DFT results

Calculations on an aluminum/InAlP2 (001) Schottky contact with r2SCAN yield an interfacial energy γ of 0.80 J/m2.

Calculations on C20H6F12O12S4 [No. 2] with r2SCAN+rVV10 yield a n(S 3p) per atom summed over filled states of 1.4, a barycentre of the filled part of the S 3p band referenced to the valence band edge Ev of -7.82 eV, a n(F 2p) per atom summed over filled states of 5.0 and a barycentre of the filled part of the F 2p band referenced to the valence band edge Ev of -7.00 eV.

With r2SCAN, we obtain for Ti6Sn2P [P-62m] a shortest Ti–P distance of 2.46 angstrom and a shortest Ti–Sn distance of 2.79 angstrom.

Calculations on La2Mg4NiRh [No. 38] with r2SCAN yield an E_form of -0.35 eV/atom.

Calculations on Tl2Cu(SeO4)2·6H2O [No. 14] with r2SCAN yield a magnetization of 0.033 T.

Calculations on BaAg2SnTeS3 [No. 1] with r2SCAN and r2SCAN+rVV10 (remark: signs depend on the cell's orientation) yield a r42 of -3.34 pm/V, a r52 of -3.18 pm/V, a r22 of 2.93 pm/V, a r51 of 2.68 pm/V, a r31 of -2.32 pm/V and a r12 of 1.93 pm/V.

With PBEsol, we obtain for HfZr3C [Pm-3m] (remark: without LO-TO splitting) a highest Γ-point phonon frequency of 516 cm^-1.

With r2SCAN, we obtain for LaNiRhAl2 [P4/nmm] an absorption cross section per unit volume of a small sphere in water from 400 to 700 nm of 19 μm²/μm³ and an absorption cross section per unit volume of a small sphere in water from 700 to 1350 nm of 5.4 μm²/μm³.

Calculations on C5H9NO3S [No. 2] with r2SCAN+rVV10 yield an electric field gradient Vzz at N of -10.2 ×10²¹ V/m², an EFG asymmetry parameter η at the N site of 0.73, a N NQCC (absolute value) of 5.02 MHz, a highest N NQR frequency of 4.68 MHz, an electric field gradient Vzz at S of -22.7 ×10²¹ V/m² and an EFG asymmetry parameter η at the S site of 0.83.

Calculations on LiNbO3-type magnesium metatitanate [No. 161] (temp. 300 K) with r2SCAN yield a median MFP of heat-carrying phonons of 31 nm, a median group velocity of heat-carrying phonons of 4.8 km/s and a median phonon lifetime (heat-carrying modes) of 5.8 ps.

Calculations on Sc3Zr3PdTe2 [No. 189] with r2SCAN yield a density of states at the Fermi level with spin-orbit coupling of 0.95 per eV per atom.

Calculations on zinc-blende aluminum arsenide (+3% [110] uniaxial strain, lateral dimensions fixed) with r2SCAN yield a strain-induced change in total energy of 8.845 meV per atom and a stress along the uniaxial loading direction (positive for tension) of 4.029 GPa.

Calculations on the (110) face of zinc-blende indium(III) antimonide with RPBE yield an Ead of C using RPBE of 4.86 eV.

Calculations on CaRhP [No. 198] with r2SCAN yield an elastic constant C11 of 112 GPa, an elastic constant C12 of 95.7 GPa and an elastic constant C44 of 39.7 GPa.

With r2SCAN+U, we obtain for LiMo2O4 [No. 15] an E above hull of 33 meV per atom and a ρ of 5.24 g/cc.

Calculations on MoNi5 [No. 189] with r2SCAN yield an imaginary part of the dielectric constant due to interband transitions at 0.5 eV of 114, an imaginary part of the dielectric constant due to interband transitions at 0.75 eV of 83, an imaginary part of the dielectric constant due to interband transitions at 1 eV of 57, an imaginary part of the dielectric constant due to interband transitions at 1.25 eV of 46, an imaginary part of the dielectric constant due to interband transitions at 1.5 eV of 36 and an imaginary part of the dielectric constant due to interband transitions at 2 eV of 34.

With HSE06, we obtain for BaAg2OsCl8 [No. 2] a theoretical electronic band gap of 1.52 eV.

Calculations on Ti4WCu3 [No. 123] (-4.5% (100) biaxial strain) with LDA yield a theoretical electronic band gap of 0.00 eV.

Calculations on a V(O) center in Mg2Pt3O8 [No. 12] (4i, frac. coords. 0.1 0 0.36, atomic μ fixed by the host's decomposition phases) with r2SCAN with HSE06 band edges (remark: further charges may be stable) yield a formation energy E_f of the defect with charge 0 for a Fermi level at the top of the valence band of 1.58 eV and a formation energy E_f of the defect with charge -1 for a Fermi level at the top of the valence band of 3.77 eV.

Calculations on VWMn4 [No. 216] with r2SCAN yield a density of states at the Fermi level with spin-orbit coupling of 1.01 per eV per atom and an E_coh with spin-orbit coupling of 4.05 eV/atom.

With r2SCAN+rVV10 shifted to the HSE06 gap, we obtain for NH4NaPO3F·H2O [No. 7] a refractive index in the long-wavelength limit of 1.48, an electronic contribution to the dielectric constant of 2.19, an index of refraction at 589 nm of 1.49, a Δn (long-wavelength limit) of 0.023, an optical anisotropy Δn (589 nm) of 0.024 and an Abbe number of 85.

With LDA, we obtain for HfNb3C4 [Pm-3m] a bulk modulus K of 317 GPa.

Calculations on FrMgSb [No. 129] with r2SCAN+rVV10 yield an E_form of -0.71 eV/atom.

With r2SCAN+rVV10, we obtain for a rhombohedral NaHoS2 (10-11)/orthorhombic dicalcium silicide (001) stack a work of separation of 0.844 J/m2, a shortest distance across the interface of 2.68 angstrom and a dipole potential step across the interface of 0.171 eV.

Calculations on Cs2PtPa3O12 [No. 166] with r2SCAN yield a magnitude of the Pt spin magnetic moment with spin-orbit coupling of 0.67 Bohr magnetons.

With r2SCAN, we obtain for LiAlSi2O6·H2O [P1] a largest electro-optic tensor element rij of 0.76 pm/V, a largest EO figure of merit n³r of 2.69 pm/V and a maximum n³r/ε with ε along the applied field of 0.54 pm/V.

Experiment gives Rb2Cu2TiS4 (P42/mcm) a volume of 22.95 Å³/atom (153 K, diffraction). With vdW-DF3-opt2, we obtain for Rb2Cu2TiS4 [No. 132] an average volume per atom of 22.5 Å³/atom.

With r2SCAN+rVV10, we obtain for AlSb [P42/mnm] a ⟨V_Bader⟩(Al) of 10.5 Å^3 and a ⟨V_Bader⟩(Sb) of 50.8 Å^3.

With r2SCAN, we obtain for K2In2B2P4O16(OH)2 [No. 2] an elastic constant C44 of 38.8 GPa, an elastic constant C55 of 33.9 GPa, an elastic constant C66 of 40.6 GPa, an elastic constant C14 of -8.6 GPa, an elastic constant C15 of 4.7 GPa and an elastic constant C16 of 0.7 GPa.

With r2SCAN+rVV10, we obtain for Cd3AsI2Cl [No. 6] an electron band mass of 0.18 m_e.

With r2SCAN, we obtain for CeIrH4 [C2/c] an electron band mass of 0.53 m_e.

As measured, Si0.5Ge0.5 (alloy, amorphous) has an optical gap of 1.43 eV (film, hydrogenated a-Si,Ge:H, about 50 at.% Ge, magnetron sputtered, Tauc plot). With HSE06, we obtain for zinc-blende SiGe a theoretical electronic band gap of 1.09 eV.